Computed values

a-Al₂O₃–largely disordered BaRu interface, with 2 interfacial O atoms per nm² by r2SCAN with HSE06 band edges (remark: a learned potential made the glass; doubtful) -> hole barrier 5.32 eV
rhombohedral Pt₂Au₃ [R3̄m, #166] by PET-MAD-S 1.6 (machine-learned potential) -> volume 16.6 Å³/atom
Ca2AgCuF8 [P-1] by r2SCAN+U -> energy above hull 37 meV/atom, density 4.22 g/cm³
IrO₂(110)/monolayer PtS₂ contact by r2SCAN+rVV10 -> unrelaxed work of separation 0.470 J/m², spacing 2.20 Å, work function of the contact 5.98 eV, change of vacuum level on adding the sheet -0.239 eV
orthorhombic Y₂FeIrAl₄ [Amm2, #38] by r²SCAN -> nearest neighbours (Fe–Al) 2.54 Å, nearest neighbours (Ir–Al) 2.55 Å, nearest neighbours (Y–Fe) 2.87 Å, nearest neighbours (Y–Ir) 2.88 Å
monoclinic Ag₂CuP₄O₁₂ [C2/c, #15] by r2SCAN+U -> site moments (Cu) 0.77 μB
Zr2CuZn6 [P-3m1], (0001) surface, 11.0 Å film by HSE06 -> density of states within about 0.2 eV of the Fermi level 0.655 states/eV per atom
α-B, +0.8% isotropic strain within the (112̄0) plane by HSE06 -> strain normal to the (11-20) plane -0.232 %
Ca4Mg4Si3Ge [I4mm], +1.5% biaxial strain in the (001) plane by r²SCAN -> volume 23.8 Å³/atom
orthorhombic Al₄CO₄ [Cmc2₁, #36] by HSE06 -> formation energy -2.40 eV/atom [experiment: formation enthalpy -2303 kJ/mol (powder, 298.15 K, vapour pressure measurements)]
tetragonal Mg₂Zr₂CuAgAu₂ [P4̄m2, #115] by r²SCAN -> shear modulus 39.4 GPa, Young's modulus 106 GPa, Poisson ratio 0.35, density 9.13 g/cm³, hydrostatic bulk modulus 116 GPa, universal anisotropy index 1.1
alpha-TiNI [Pmmn, #59], substitutional O on the N site by r2SCAN+rVV10 with HSE06 band edges (remark: further charges may be stable) -> transition level above valence band (+1/0) 0.54 eV, transition level below conduction band (+1/0) 0.01 eV
Zr2Ta2CN [P2/m] by HSE06 -> calculated band gap 0.00 eV
rhombohedral LaCrO₃ by r²SCAN -> Neel temperature 232 K, mean field temperature 323 K, Curie Weiss temperature -353 K, magnon bandwidth 58 meV, fastest magnon speed 20 km/s [experiment: LaCrO3 (Pnma): Néel temperature 282 K (Cr sublattice ordering), Curie-Weiss temperature -600 K]
euclase (BeAlSiO₄(OH)), holes by HSE06 with spin–orbit coupling -> Seebeck coefficient at 600 K (doping 1e+18 per cm³) 784 μV/K, Seebeck coefficient at 600 K (doping 1e+19 per cm³) 586 μV/K, Seebeck coefficient at 600 K (doping 1e+20 per cm³) 388 μV/K, Seebeck coefficient at 600 K (doping 1e+21 per cm³) 188 μV/K
monoclinic Zn₂Pt₂GeO₈ [C2/m, #12] by HSE06 -> calculated band gap 2.04 eV
triclinic PtSe₂Br₆ [P1̄, #2] by r2SCAN+rVV10 shifted to the HSE06 gap -> refractive index at 589 nm (at 45° from a) 2.27, refractive index at 589 nm (at 12° from c) 2.74, refractive index at 589 nm (at 32° from b) 3.03
(101̄)-oriented monoclinic NaGaH₃BP₂O₁₀ surface [C2/c, #15], outermost layer a half-occupied layer of O, subsurface P, HO, O, a half-occupied layer of O and O, from the bulk band edges by r²SCAN -> surface ionization energy 10.36 eV
Y2Mg6Zr [P6/mmm] by r²SCAN -> magnetic moment 0.05 μB/atom
Ge5SSe2Te2 [R3m] by PBE0 -> calculated smallest direct gap 1.008 eV
Mn5SnO12 [C2/m] by r2SCAN+U+rVV10 -> electron effective mass 1.40 m_e
tetragonal Cu₂HgSnS₄ [I4̄2m, #121], dilute Zr solute by r²SCAN (remark: it replaces Sn; with a chemical potential of -0.51 eV for the replaced atom) -> heat of solution from its element -3.52 eV
La4Ag3In2 [C2/m] by r²SCAN -> log moment slope with log volume 0.78, hydrostatic bulk modulus 46.7 GPa
Mg2TaN3 [C2/m], interstitial Ta by HSE06 (remark: further charges may be stable) -> transition level above valence band (+2/+1) 2.13 eV, transition level below conduction band (+2/+1) 0.00 eV, transition level above valence band (+1/0) 2.13 eV, transition level below conduction band (+1/0) 0.00 eV